formula	space group	system	theory	remark	result	observed
TaTiMg	P4/nmm	-	PBEsol+DMFT	-	γ 7.173 mJ/(mol K²)	-
GaSc4GeN2	P-6m2	-	DFT (r2SCAN)	-	distance to the convex hull 113 meV atom⁻¹; energy of cohesion 5.44 eV atom⁻¹; DOS(EF) 0.42 per eV per atom; bare linear specific-heat coefficient γb 7.84 mJ/(mol K²); mass per unit volume 4.68 g/cm3	-
Zr3Cu3C	Fd-3m	-	DFT (r2SCAN)	-	distance to the convex hull 31 meV atom⁻¹; energy of cohesion 5.60 eV atom⁻¹; DOS(EF) 0.63 per eV per atom; bare linear specific-heat coefficient γb 10.36 mJ/(mol K²); mass per unit volume 7.41 g/cm3	-
FeCoPt3	P21/m	-	DFT (r2SCAN)	-	distance to the convex hull 53 meV atom⁻¹; energy of cohesion 5.51 eV atom⁻¹; DOS(EF) 0.41 per eV per atom; bare linear specific-heat coefficient γb 4.80 mJ/(mol K²); mass per unit volume 16.62 g/cm3; ΔEf with SOC -0.205 eV atom⁻¹	-
TiAu2Al	-	(110) film, about 9 Å thick, with Ga for the outermost Al	PBEsol+DMFT	-	γ 19.832 mJ/(mol K²)	-
Cu2CaO4	Pmna	-	DFT (r2SCAN)	-	phonon entropy at 50 K 7.0 J/(mol K); phonon entropy at 100 K 29.4 J/(mol K); phonon entropy at 200 K 82.6 J/(mol K); phonon entropy at 298 K 129.5 J/(mol K); phonon entropy at 600 K 233.1 J/(mol K); phonon entropy at 1000 K 317.8 J/(mol K)	-
a-BCH (atomic ratio B:C:H = 10:75:15, mass density 2.943 g cm⁻³)	-	-	r2SCAN+rVV10	a learned potential made the glass; the glass is under strong stress	vibrational entropy at 300 K 0.432 k_B per atom; zero-point energy (ZPE) 193 meV atom⁻¹	-
herzenbergite (SnS)	-	-	DFT (r2SCAN)	-	lowest q = 0 optical phonon frequency ν_opt (minus sign if imaginary) 39.78 cm-1; average linear thermal expansion coefficient at 300 K 14.09 ppm/K; overall Grueneisen parameter (T = 300 K) 0.594; Cp at 300 K 47.66 J/(mol K); S_298.15 77.16 J/(mol K)	linear thermal expansion coefficient 14.1 10⁻⁶/K (α, 300 K, average over axes), heat capacity 11.8 cal/(mol K) (298 K), standard entropy 77 J/(mol K) (298.15 K, evaluated compilation)
FeS	P63/mmc	-	PBEsol+DMFT	-	γ 8.168 mJ/(mol K²)	FeS (P4/nmm): Sommerfeld coefficient 3.8 mJ/(mol K²) (from 0.4 to 15 K, from the heat capacity, on crystals)
TlBF4	Pnma	-	DFT (r2SCAN)	-	phonon entropy at 50 K 46.8 J/(mol K); phonon entropy at 100 K 91.2 J/(mol K); phonon entropy at 200 K 148.2 J/(mol K); phonon entropy at 298 K 189.0 J/(mol K); phonon entropy at 600 K 274.2 J/(mol K); phonon entropy at 1000 K 345.6 J/(mol K)	-
GaV	Cmcm	lattice fixed to that of TaGa	PBEsol+DMFT	-	γ 3.532 mJ/(mol K²)	-
Ni6SbAs	P4/mmm	-	DFT (r2SCAN)	-	distance to the convex hull 68 meV atom⁻¹; energy of cohesion 4.26 eV atom⁻¹; DOS(EF) 0.88 per eV per atom; bare linear specific-heat coefficient γb 16.64 mJ/(mol K²); mass per unit volume 9.54 g/cm3; ΔEf with SOC -0.090 eV atom⁻¹	-
Al5Ti	C2/m	-	PBEsol+DMFT	-	γ 12.018 mJ/(mol K²)	-
La2Ga3Al5	Ibam	-	DFT (r2SCAN)	-	distance to the convex hull 25 meV atom⁻¹; energy of cohesion 3.92 eV atom⁻¹; DOS(EF) 0.52 per eV per atom; bare linear specific-heat coefficient γb 12.1 mJ/(mol K²); mass per unit volume 5.00 g/cm3	-
Ir3CoSr4O12	P-1	-	r2SCAN+U	-	distance to the convex hull 22 meV atom⁻¹; DOS(EF) 0.15 per eV per atom; bare linear specific-heat coefficient γb 7.2 mJ/(mol K²); mass per unit volume 7.97 g/cm3; ΔEf with SOC -1.977 eV atom⁻¹	-
AcHO	R-3m	-	r2SCAN, harmonic, at constant volume	-	isochoric heat capacity at 298 K from r2SCAN harmonic lattice dynamics 52.5 J/(mol K)	-